{"compound": "SrRuO₃", "space_group": "I4/mcm", "system": "+2% [001] uniaxial strain", "experiment": "unstrained SrRuO3 (Pnma): volume 12.08 Å³/atom (diffraction)", "method": "mBEEF", "V/N [Å^3/atom]": 12.3}
{"compound": "Ni₃Al₅", "space_group": "C2/m", "system": "biaxial ε_∥ = +3%, (001) plane", "method": "r²SCAN", "a-axis lattice constant [Å]": 10.84, "length of lattice vector b [Å]": 2.892, "c lattice constant [Å]": 8.698, "mass per unit volume [g/cm^3]": 4.813, "average distance from each atom to its closest neighbor [Å]": 2.479, "d_max from Ni to its first coordination shell [Å]": 2.892}
{"compound": "Na₂Ag₂TiSe₄", "space_group": "C222", "method": "GGA-PBEsol", "remark": "doubtful", "harmonic mean of the directional hole effective masses [m_0]": 0.795}
{"compound": "InGa4As2Sb3", "space_group": "Imm2", "method": "HSE", "conduction-band effective mass [m_0]": 0.03}
{"compound": "Mg4Pt7Ga6", "space_group": "Im-3m", "method": "r²SCAN", "CIE 1976 lightness": 75, "color coordinate a*": 5, "CIELAB b*": -2, "C*_ab": 6}
{"compound": "HfTi₂Pd₂", "space_group": "I4/mmm", "method": "r²SCAN", "V/N [Å^3/atom]": 16.7}
{"compound": "Li₄ErY₃Se₈", "space_group": "R3̄m", "method": "r2SCAN shifted to the HSE06 gap", "remark": "4f levels left out", "computed blueshift of the absorption onset from the bandgap [eV]": 1.14, "direct absorption onset at α = 10 μm⁻¹ [eV]": 3.59, "direct absorption coefficient at 589 nm [per μm]": 0.00, "theoretical maximum power conversion efficiency of a 0.5 μm thick solar cell from direct absorption [%]": 0.8}
{"compound": "Y₂MnPt₉", "space_group": "I4/mmm", "method": "PBEsol+DMFT", "remark": "not the ground state", "largest long-lived d-shell local moment in the paramagnetic state [μ_B]": 3.944, "largest unscreened (instantaneous) d-shell local moment [μ_B]": 4.039}
{"compound": "SrCoF₆", "space_group": "R3̄m", "method": "LDA+U", "largest local spin magnetic moment μ_spin [μ_B]": 3.466}
{"compound": "SbPS4", "space_group": "P-1", "method": "r2SCAN+rVV10 shifted to the HSE06 gap", "computed blueshift of the absorption onset from the bandgap [eV]": 0.14, "direct absorption onset at α = 10 μm⁻¹ [eV]": 3.10, "direct absorption coefficient at 589 nm [per μm]": 0.00, "theoretical maximum power conversion efficiency of a 0.5 μm thick solar cell from direct absorption [%]": 5.9}
{"compound": "WNb₅Al₂", "space_group": "P4̄m2", "system": "keeping the WMo₅Al₂ lattice", "method": "r²SCAN", "average distance from each atom to its closest neighbor [Å]": 2.526, "mean Nb-site bond distance (CN = 14) [Å]": 2.879}
{"compound": "La3PtZn3", "space_group": "Imm2", "method": "r²SCAN", "ħω_p (intraband, unscreened) [eV]": 2.75, "smallest principal Drude plasma energy ħω_p [eV]": 2.16, "ħω of the lowest plasmon [eV]": 12.04, "quasi-static Q_LSPR (−ε_1/ε_2) at 633 nm": 0.54, "solar-weighted absorptance of an optically thick sample [%]": 36, "VLT (10 nm film) [%]": 35}
{"compound": "Lu₂Sn₂O₇", "space_group": "Fd3̄m", "system": "Sn monovacancy, at the chemical potential limit most favorable to the defect", "method": "r2SCAN with HSE06 band edges", "formation energy at the VBM for charge state +4 [eV]": 2.12, "formation energy at the VBM for charge state +3 [eV]": 2.69, "formation energy at the VBM for charge state +1 [eV]": 5.30, "formation energy at the VBM for charge state 0 [eV]": 6.66, "formation energy at the VBM for charge state -1 [eV]": 8.59, "formation energy at the VBM for charge state -3 [eV]": 12.64}
{"compound": "UAgCu₄", "space_group": "F4̄3m", "method": "HSE", "remark": "not the ground state; doubtful", "V/N [Å^3/atom]": 15.5}
{"compound": "Ga₄AlPAs₄", "space_group": "R3m", "method": "GFN1-xTB (tight binding)", "min. optical phonon freq. at Γ (imag. as negative) [1/cm]": 38.26}
{"compound": "CaGa₂(SeO₃)₄", "space_group": "P1̄", "method": "r²SCAN", "elastic constant C24 [GPa]": 8.2, "elastic constant C25 [GPa]": -6.4, "elastic constant C26 [GPa]": 4.1, "elastic constant C34 [GPa]": 8.2, "elastic constant C35 [GPa]": 2.6, "elastic constant C36 [GPa]": 8.2}
{"compound": "zinc-blende CdTe", "space_group": "F4̄3m", "system": "cadmium–tellurium divacancy", "method": "r²SCAN", "association energy (> 0 is attractive) for V_Cd⁰ + V_Te²⁺ -> (V_Cd–V_Te)²⁺ [eV]": 0.73, "association energy (> 0 is attractive) for V_Cd²⁻ + V_Te²⁺ -> (V_Cd–V_Te)⁰ [eV]": 1.59}
{"compound": "NiGa", "space_group": "Cmcm", "system": "keeping the NbGa lattice", "method": "r²SCAN", "min. optical phonon freq. at Γ (imag. as negative) [1/cm]": 49.40}
{"compound": "AlZr₆N₄", "space_group": "Cmcm", "method": "r²SCAN", "formation energy [eV/atom]": -1.51}
{"compound": "SrHo2S4", "space_group": "Pnma", "system": "at 600 K", "method": "r²SCAN", "phonon frequency at 50% of cumulative κ_lat (grain size 100 nm) [1/cm]": 49, "phonon frequency at 90% of cumulative κ_lat (grain size 100 nm) [1/cm]": 114}
{"compound": "GaSb", "system": "La diffusing interstitially, zinc-blende, q = +3", "method": "RPA+ on r2SCAN's orbitals", "E_m (3D) [eV]": 1.89}
{"compound": "N-ended TaN(112̄1) (ε-TaN structure) with a CuAu(101) overlayer", "method": "r2SCAN+rVV10", "interfacial work of separation [J m-2]": 2.18, "W_adh (upper limit 2 × metal surface energy) [J m-2]": 2.18, "equilibrium wetting angle θ_eq [degrees]": 57, "separation between the metal and substrate slabs [Å]": 1.83}
{"compound": "ScMgGaSn", "space_group": "Pmmm", "method": "r²SCAN", "unscreened plasma frequency [eV]": 5.77, "RMS Fermi velocity [×10⁵ m/s]": 8.08, "ρ·λ [×10⁻¹⁶ Ω m²]": 12.5, "minimum plasma energy ħω_p [eV]": 5.66, "ω_p,max [eV]": 5.92, "ρλ along the most favorable axis [×10⁻¹⁶ Ω m²]": 11.7}
{"compound": "Rh₂ZnSi", "space_group": "P4/mmm", "method": "r²SCAN", "DOS at the Fermi level [per eV per atom]": 0.33}
{"compound": "ScZn₂SbO₆", "space_group": "R3", "method": "GGA-PBEsol", "Debye characteristic temperature from elastic data [K]": 541.5}
{"compound": "Ti₈PdSi₂Sb₄", "space_group": "I4̄2m", "method": "r²SCAN", "electric field gradient (EFG) V_zz at titanium nuclei [×10²¹ V/m²]": 1.86, "η_Q(Ti)": 0.99, "Ti quadrupolar coupling magnitude [MHz]": 11.1, "highest Ti NQR frequency [MHz]": 2.13, "electric field gradient (EFG) V_zz at palladium nuclei [×10²¹ V/m²]": -0.11, "η_Q(Pd)": 0.00}
{"compound": "β-GeS2", "space_group": "P21/c", "system": "Ge on S's site, site 4e at 0.33 0.03 0.8", "method": "r2SCAN+rVV10 with HSE06 band edges", "transition level (2+/0) above E_v [eV]": 0.94, "transition level (2+/0) below E_c [eV]": 2.53, "double acceptor level (1-/2-) above E_v [eV]": 2.48, "double acceptor level (1-/2-) below E_c [eV]": 0.99}
{"compound": "Rb₂NpBr₄F₂", "space_group": "C2/m", "method": "r2SCAN+U", "saturation magnetization [T]": 0.13}
{"compound": "Nb₂PtAl", "space_group": "P4/mmm", "method": "r²SCAN", "niobium 4d density of states at the Fermi energy per eV per niobium atom": 0.93, "platinum 5d density of states at the Fermi energy per eV per platinum atom": 0.36, "aluminum 3p density of states at the Fermi energy per eV per aluminum atom": 0.17}
{"compound": "CsFeO6I", "space_group": "P312", "system": "at 5 GPa", "method": "mBJ", "energy at which optical absorption first reaches 10 per micrometre [eV]": 2.898, "optical reflectivity at a wavelength of 589 nm [%]": 13.01, "refractive index at 589 nm": 2.128, "extinction coefficient at 589 nm": 0.035, "refractive index at 193 nm": 1.557, "extinction coefficient at 193 nm": 0.836}
{"compound": "CuBrCl₄", "space_group": "C2/c", "method": "r2SCAN+rVV10 shifted to the HSE06 gap", "refractive index extrapolated to infinite wavelength": 2.58, "optical dielectric constant": 6.65, "refractive index at 589 nm": 1.84, "optical birefringence (λ → ∞)": 0.876, "589 nm birefringence": 1.393, "direct absorption onset at α = 1 μm⁻¹ [eV]": 1.28}
{"compound": "Li₄MnCl₆F", "space_group": "I4̄m2", "method": "r2SCAN+U", "saturation magnetization [T]": 0.18}